Calculated properties

CoHf2Ta (space group P4/mmm) | r²SCAN | magnetic moment per atom: 0.2 μ_B/atom
Pd2Ta5V (space group P-4m2) | GGA-PBEsol | formation energy from the elements: -0.1 eV/atom
CuO4Y2 (space group Cmce) | r²SCAN | formation energy from the elements: -3.0 eV/atom
Pt3Hf/ZrO2 interface | r²SCAN with HSE06 band edges (remark: a learned potential made the glass; doubtful) | Schottky barrier height for holes: 3.271 eV
InMg5Sn3 (space group P6_3/mcm) | r²SCAN | hyperbolic bandwidth: 0.00 eV | mean ε2 over 800–2500 nm (interband only, no Drude term): 81
AlSiCN (space group P3m1), at 8 GPa | LAK | volume: 10 Å^3/atom
K2P2Si (space group Ibam), holes in the valence band | r²SCAN + SOC | thermopower at 600 K for a doping level of 1e+18 cm⁻³: 670 uV/K | thermopower at 600 K for a doping level of 1e+19 cm⁻³: 473 uV/K | thermopower at 600 K for a doping level of 1e+20 cm⁻³: 278 uV/K | thermopower at 600 K for a doping level of 1e+21 cm⁻³: 99 uV/K
dicalcium cuprate (space group Immm) | r²SCAN0 | formation energy from the elements: -2.5 eV/atom
caesium chloride, neutral vacant Cl site (Va_Cl), CsCl-type, q = 0, unpaired electrons: 1 | RPA+ on r²SCAN's orbitals (remark: this method missed its lab check) | formation energy with the chemical potential set to half the energy of a free Cl2 molecule: 4.99 eV
BiFS (space group P6_3mc) | r²SCAN | distance between the nearest bismuth and fluorine atoms: 2.46 Å | distance between the nearest bismuth and sulfur atoms: 2.75 Å
Ag3In (space group P6_3/mmc) | r²SCAN | volume: 18 Å^3/atom [lab value: Ag3In (Pm-3m): volume 17.79 Å³/atom (diffraction)]
Cr2TiTe6 (space group C2/m), (20-1) surface, ending in 2 Te over Te | r²SCAN+rVV10 | local magnetic moment of the topmost Cr atoms: 2.98 μ_B
Br3CdNa (space group R-3) | r²SCAN+rVV10 | formation energy from the elements: -1.3 eV/atom
C13H15BrO3 (space group P2_1) | r²SCAN+rVV10 | mean Bader atomic volume of carbon: 9.4 Å³ | mean Bader atomic volume of hydrogen: 6.3 Å³ | mean Bader atomic volume of oxygen: 15.0 Å³ | mean Bader atomic volume of bromine: 32.2 Å³
CaGa2Pt (space group Cmcm) | r²SCAN | F_vib(50 K): 25 meV atom⁻¹ | F_vib(100 K): 20 meV atom⁻¹ | F_vib(200 K): -3 meV atom⁻¹ | F_vib(298 K): -37 meV atom⁻¹ | F_vib(600 K): -185 meV atom⁻¹ | F_vib(1000 K): -441 meV atom⁻¹
Al9Cu5S20Ti (space group R-3m) | r²SCAN, from the Fermi surface | average plasma frequency ωp: 2.13 eV